orthorhombic PbO(100)/cubic AlP(110) heterojunction; r2SCAN+rVV10 with HSE06 band edges; valence-band offset (PbO minus AlP): 0.53 eV; conduction-band offset (PbO minus AlP): 1.17 eV
C₁₇H₃₈N₄O₃ [#1]; r2SCAN; r2SCAN band gap without spin-orbit coupling: 4.81 eV
Sr₂MgSb₂ [#36], uniaxial strain ε = -0.8% along [001]; r2SCAN+SOC; E_strain: 0.190 meV/atom; stress along the uniaxial loading direction (positive for tension): -0.220 GPa
SrRhPt2Ga4 [R-3m]; r2SCAN; bulk modulus B: 90 GPa
Ag₂ZnGa [#25]; r2SCAN+rVV10; net magnetization: 0.00 μB/atom
Mn₃PtAs [#115]; HISS; cell volume per atom: 21.4 Å^3/atom
SrCoIrAs₂ [#119]; r2SCAN; main component V_zz of the EFG tensor at As: 0.77 ×10²¹ V/m²; unsigned quadrupole coupling constant (QCC) of As: 5.79 MHz; max. NQR freq. (As): 3.26 MHz
TaNbWMn [#99]; r2SCAN; cell volume per atom: 15.6 Å^3/atom
LaRhIrGe₂ [#119]; r2SCAN; main component V_zz of the EFG tensor at La: -6.93 ×10²¹ V/m²; EFG asymmetry (La): 0.00; unsigned quadrupole coupling constant (QCC) of La: 34.5 MHz; max. NQR freq. (La): 7.40 MHz; main component V_zz of the EFG tensor at Rh: -3.94 ×10²¹ V/m²; EFG asymmetry (Rh): 0.00
ScBi₂FeO₆ [#148], in the unit cell of TiBi₂FeO₆; LAK; net magnetization: 0.50 μB/atom
fcc Ag(100) with a cubic TiC(100) overlayer; r2SCAN+rVV10; W_sep: 1.61 J/m²; minimum distance across the interface d_min: 2.35 Å; contact potential difference Φ(TiC) − Φ(Ag): 0.312 eV
PaC₂ [#139]; r2SCAN; unscreened plasma energy of the conduction electrons: 5.59 eV; minimum unscreened ħω_p over polarizations: 4.73 eV; ħω of the lowest plasmon: 19.38 eV; percentage of solar radiation absorbed by an opaque slab: 45 %; daylight transmittance of a 10 nm film: 43 %; spectral width of the indefinite-permittivity range: 0.00 eV
Cd₄TeSe₂S [#121], indium dopant on a cadmium site (InCd), at the chemical potential limit most favorable to the defect; r2SCAN+rVV10 with HSE06 band edges; defect formation energy at the valence band maximum (q = +1): -1.12 eV; defect formation energy at the valence band maximum (q = 0): 0.42 eV
GeSe₂ [#72]; r2SCAN+rVV10; crystallographic density D_x: 4.40 g/cm3; crystal binding energy relative to isolated atoms: 3.42 eV per atom; vs expt.: GeSe2 (layered, α-GeS2 type, P21/c): density = 4.39 g/cm³; GeSe2 (phase not stated): cohesive energy = 3.14 eV per atom (heats of formation)
CsTlGeI₄ [#107]; r2SCAN+rVV10 shifted to the HSE06 gap; refractive index in the long-wavelength limit: 2.64; high-frequency dielectric constant ε_∞: 6.98; refractive index at 589 nm: 2.86; optical anisotropy Δn in the long-wavelength limit: 0.453; optical birefringence at 589 nm: 0.498; lowest photon energy with direct absorption coefficient α_dir ≥ 1 μm⁻¹: 1.25 eV
Bi₂Se₃ [#12]; r2SCAN+rVV10; cell volume per atom: 29.8 Å^3/atom; vs expt.: Bi2Se3 (R-3m): volume = 28.38 Å³/atom (diffraction)
LuCuO₂(011̄5) [#166], terminated by a half-occupied layer of Cu over LuO₂; r2SCAN; change in distance of the outermost Cu atoms from the slab midplane on relaxation: -0.96 Å
K₃Ca₂PtO₆ [#12]; r2SCAN; ΔH_f: -1.88 eV per atom
PuBr3-type NdBr₃; HSE06+D3(BJ); computed bandgap: 2.77 eV
Ba2SnGeSe5 [Cmc21]; r2SCAN+rVV10; barycentre of the filled part of the Ge 4s band referenced to the Fermi energy: -9.38 eV; 4p-projected electron count per Ge site in the occupied bands: 2.2; 4p-projected electron count per Se site in the occupied bands: 4.8; barycentre of the filled part of the Se 4p band referenced to the Fermi energy: -2.50 eV
Rb₂GaF₅ [#123]; PBEsol; Hill shear modulus: 13.68 GPa; aggregate Young's modulus Y (VRH): 34.71 GPa; C11: 41.40 GPa; C12: 5.21 GPa; C13: 14.85 GPa
SnO₂(001) [#227], slab thickness = 4.5 Å; SevenNet-l3i5 (machine-learned potential); surface energy per unit area: 0.78 J/m²
HoMnTeO₆ [#15]; HSE06 (remark: 4f levels left out); computed smallest direct band-gap energy E_g,dir: 3.20 eV; computed E_g^SOC: 3.18 eV
Cu₂MgSiSeS₃ [#8]; r2SCAN+rVV10; cell volume per atom: 19.1 Å^3/atom